DFT results

Q: What does GW (G0W0@PBE) give for the tin silicide SnSi<sub>2</sub> in P3m1?
A: The calculated smallest direct gap is 0.580 eV.

Q: What does r2SCAN give for Li<sub>2</sub>SrMg(PO<sub>4</sub>)<sub>2</sub> in P-3 (gap: HSE06, wavelength: 589, thickness: 500)?
A: The calculated Kane energy parameter of the lowest vertical band-to-band transition is 0.46 eV.

Q: What does PBEsol give for MgSiSe<sub>3</sub> in R-3?
A: The E<sub>form</sub> is -0.64 eV/atom.

Q: What does MACE-MPA-0 (machine-learned potential) give for intermetallic TiWRuAg in P4mm (remark: doubtful: it relaxed to a cell whose proportions differ from the given one's by over 8%)?
A: The VRH shear modulus G is 52.46 GPa, the Young's modulus (Voigt–Reuss–Hill average) is 143.7 GPa, the C<sub>11</sub> is 247.0 GPa, the C<sub>12</sub> is 189.9 GPa, the C<sub>13</sub> is 162.4 GPa and the C<sub>33</sub> is 181.9 GPa.

Q: What does LDA (VWN) give for GeP3 in R-3m?
A: The DOS within ~0.2 eV of E<sub>F</sub> is 0.217 states/eV per atom.

Task: estimate the r²SCAN+rVV10 result for Pb2NiMoO6 in Fm-3m.
Answer: magnetization M 0.00 Bohr magnetons per atom

Q: What does isotropic Eliashberg theory in PBEsol give for intermetallic LiTc<sub>2</sub>Rh<sub>3</sub> in P-6m2?
A: The superconducting transition temperature from isotropic Eliashberg theory is 3.3 K.

Task: estimate the LDA result for rock-salt LiCl.
Answer: VRH shear modulus G 27.36 GPa, Young's modulus (Voigt–Reuss–Hill average) 67.15 GPa, C<sub>11</sub> 76.90 GPa, C<sub>12</sub> 23.09 GPa and C<sub>44</sub> 27.67 GPa
Experimentally, LiCl (Fm-3m) has a shear modulus of 19.3 GPa, a Young's modulus of 47.97 GPa (NaCl structure, polycrystal, 298 K, Voigt-Reuss-Hill average of single-crystal constants, from single-crystal elastic constants), a C11 of 49.27 GPa (B1, single crystal, 298 K, adiabatic), a C12 of 23.8 GPa and a C44 of 24.95 GPa (single crystal, 300 K).

Q: What does r2SCAN give for the zirconium molybdenum niobium nitride ZrMoNb<sub>2</sub>N<sub>4</sub> in P-6m2?
A: The incompressibility is 315 GPa.

Q: What does optB88-vdW give for chalcopyrite LiGaTe2 in I-42d (at 2 GPa)?
A: The electron effective mass is 0.36 m_0.

Q: What does r2SCAN give for the titanium aluminum boride Ti<sub>2</sub>AlB<sub>2</sub> in R-3m?
A: The calculated band-gap energy is 0.00 eV.

Q: What does HSE06 with spin-orbit coupling give for AgPb<sub>2</sub>SeI<sub>3</sub> in P3m1?
A: The E<sub>g</sub> (HSE06+SOC) is 1.08 eV, the HSE06 spin-splitting energy ΔE at the VBM is 0.000 meV, the α<sub>R</sub> (VBM, HSE06) is 0.00 eV Å, the spin splitting at the bottom of the conduction band with the HSE06 hybrid functional is 6 meV, the Rashba spin-orbit coupling parameter at the bottom of the conduction band in HSE06 is 0.28 eV Å and the proportion of conduction band edge spin polarization along one axis, HSE06 hybrid functional is 50 %.